Calculated properties

## trigonal Cs3Pb2CdCl9 (space group #164)
r2SCAN + SOC results
VB spin splitting: 0.00 meV
α (VB spin splitting): 0.00 eV Å
CB spin splitting: 0.00 meV
conduction-band spin-splitting coefficient α: 0.00 eV Å

## tetragonal InSn2Br5 (space group #140)
r2SCAN+rVV10 results
energy above the hull (EAH): 0.0 meV/atom
atomization energy per atom: 2.94 eV per atom
D_calc: 5.12 g/cm³
formation energy with SOC: -0.804 eV per atom

## SiTe2 (space group P-3m1)
vdW-DF-cx results
magnetic moment per atom: 0.00 Bohr magnetons per atom

## tetragonal Sc2AuZn (space group #123)
r²SCAN results
bulk modulus: 97 GPa

## orthorhombic Pd3GaBi2 (space group #36)
r²SCAN results
Im ε_inter at ħω = 3 eV: 13
Im ε_inter at ħω = 5 eV: 6.2

## Bi2Ti2O7 (space group C2/m), Cl on O's site, site 8j at 0.23 0.33 0.74
r2SCAN with HSE06 band edges results
remark: further charges may be stable
ZPL for capture of a valence-band hole (initial charge state 0): 3.00 eV
lattice reorganization energy λ (h⁺ capture, initial q = 0): 0.80 eV
mean phonon energy of the q → q + 1 hole-capture transition with q = 0: 81 meV
lower bound on the electron–phonon coupling strength (Huang–Rhys S) for hole capture at defect charge 0: 9.9
classical NMP hole-capture barrier (initial charge state 0): 1.49 eV
emission peak energy for radiative hole capture in charge state 0: 2.19 eV

## Mg2PdZn3 (space group R-3m)
r²SCAN results
resistivity × MFP, worst axis: 15.4 ×10⁻¹⁶ Ω m²

## CsCr3O8 (space group Pnma)
HSE results
highest Cr on-site moment magnitude within atom-centered spheres: 2.37 μ_B

## hexagonal NbFeB4 (space group #191)
r²SCAN results
avg. Bader charge (Nb): 1.46 e
avg. Bader charge (Fe): 0.77 e
avg. Bader charge (B): -0.56 e

## trigonal Li2Ba3TaO6 (space group #164)
r²SCAN results
L*: 38
color coordinate a*: -1
b* (CIELAB color): -4
chroma in the CIE L*a*b* colour space: 4

## MgNi2Sn (space group Fm-3m)
r²SCAN results
bulk modulus: 130 GPa

## RbF(100) (Fm-3m)/CsF(100) (Fm-3m) stack
r2SCAN+rVV10 with HSE06 band edges results
valence band offset E_v(film) − E_v(substrate): -0.103 eV
conduction band offset E_c(film) − E_c(substrate): 0.294 eV

## tetragonal Pt5InSi (space group #123)
PBEsol + SOC results
Tc with μ* = 0.10: 0.00 K
Tc with μ* = 0.16: 0.00 K

## alpha-BaCu2Se2, Se self-interstitial (Se_i), growth conditions giving the lowest defect formation energy
r2SCAN with HSE06 band edges results
remark: further charges may be stable
ΔH_f (E_F = E_VBM + E_g/2): 2.10 eV

## RbPb2Co2F11 (space group Imm2)
r2SCAN+U results
energy above the hull (EAH): 42 meV/atom
formation energy with SOC: -2.387 eV per atom

## monoclinic Zn8GaAl2 (space group #12)
r²SCAN results
L*: 91
color coordinate a*: 6
b* (CIELAB color): -1
chroma in the CIE L*a*b* colour space: 6

## P213 RuSi(100) on P-3m1 La2O3(0001)
r2SCAN+rVV10 with HSE06 band edges results
valence band offset E_v(film) − E_v(substrate): 2.78 eV
conduction band offset E_c(film) − E_c(substrate): -1.79 eV

## tetragonal CuGa5Se4S4 (space group #111)
r2SCAN+rVV10 results
highest AO figure of merit for longitudinal acoustic waves: 12.86 10⁻¹⁵ s³/kg
max. Brillouin FOM (n⁷p²/ρv): 530 10⁻⁹ m² s/kg
pressure coefficient of the mean refractive index: 8.72 10⁻³ per GPa
maximum stress-optic constant C: 23.48 per TPa

## tetragonal LaNiPdSn2 (space group #129)
r²SCAN results
avg. Bader charge (La): 1.59 e
avg. Bader charge (Ni): -0.52 e
avg. Bader charge (Pd): -1.04 e
avg. Bader charge (Sn): -0.01 e

## Ni3CoF8 (space group C222)
r2SCAN+U results
√⟨u²⟩ per Cartesian component for Ni at 298 K: 0.086 angstrom
√⟨u²⟩ per Cartesian component for Co at 298 K: 0.093 angstrom
√⟨u²⟩ per Cartesian component for F at 298 K: 0.104 angstrom

## tetragonal CsNa8B21O36 (space group #82), Ba on the Cs site (Ba_Cs)
r2SCAN with HSE06 band edges results
transition level ε(1+/0) measured from the VBM: 5.31 eV
transition level ε(1+/0) measured down from the CBM: 1.24 eV
transition level ε(0/1−) measured from the VBM: 6.36 eV
transition level ε(0/1−) measured down from the CBM: 0.20 eV

## AgTaF6 (space group P42/mcm), electrons
r2SCAN + SOC results
remark: The electrons are so heavy that they may hop rather than move in bands, which the calculation assumes
900 K Seebeck coefficient when doped to 1e+18 carriers per cubic centimeter: -842 μV/K
900 K Seebeck coefficient when doped to 1e+19 carriers per cubic centimeter: -643 μV/K
900 K Seebeck coefficient when doped to 1e+20 carriers per cubic centimeter: -445 μV/K
900 K Seebeck coefficient when doped to 1e+21 carriers per cubic centimeter: -248 μV/K

## Cu2In2Se3S (space group C2), (110) surface, ending in Cu over Se, from the bulk band edges
HSE results
surface EA: 4.84 eV

## tetragonal lithium metaborate
r²SCAN results
average volume per atom: 7.1 Å3/atom
experimental value: LiBO2 (P21/c): volume = 9.26 Å³/atom (diffraction)

## tetragonal Ba2MgZnN (space group #123)
HSE results
enthalpy of formation: -0.21 eV per atom

## cubic Ti6Ga2O (space group #225)
r²SCAN results
first moment of the normalized phonon density of states: 239 cm⁻¹
θ_D (from mean phonon frequency): 459 K
largest phonon band gap: 140 cm⁻¹
zero-point vibrational energy (ZPVE): 44.5 meV/atom
constant-volume specific heat capacity at 298 K: 0.448 J/(g K)

## tetragonal MgNi4H5 (space group #87)
r²SCAN results
average volume per atom: 6.8 Å3/atom

## tetragonal Sc3MnPd12 (space group #123)
r²SCAN results
Sc 3d PDOS per atom integrated over occupied states: 1.7
centre of gravity of the occupied Sc 3d states with respect to the Fermi energy: -2.63 eV
Mn 3d PDOS per atom integrated over occupied states: 5.4
centre of gravity of the occupied Mn 3d states with respect to the Fermi energy: -2.99 eV
Pd 4d PDOS per atom integrated over occupied states: 9.4
centre of gravity of the occupied Pd 4d states with respect to the Fermi energy: -2.73 eV

## SrCu2GeS4 (space group P3221), (01-12) surface, ending in S over CuS, from the bulk band edges
r²SCAN results
surface EA: 3.66 eV

## orthorhombic Ba3Sr3AuZn2 (space group #44)
r²SCAN results
electric field gradient (EFG) V_zz at zinc nuclei: 1.68 ×10²¹ V/m²
η of the EFG at Zn: 0.85
abs(C_Q) for Zn: 4.96 MHz
highest nuclear quadrupole resonance frequency of zinc: 1.34 MHz

## silicon aluminum oxynitride glass (Si0.81Al0.19O0.762N0.762)
r2SCAN+rVV10 results
remark: a learned potential made the glass; this method failed its lab check; its conductivities tend to be low
AF thermal conductivity at 300 K: 1.19 W/(m·K)
D_th at 300 K: 0.594 mm²/s

## orthorhombic Y5Mo2O12 (space group #31)
r2SCAN+U results
remark: without LO-TO splitting
ω_max(Γ): 790 cm⁻¹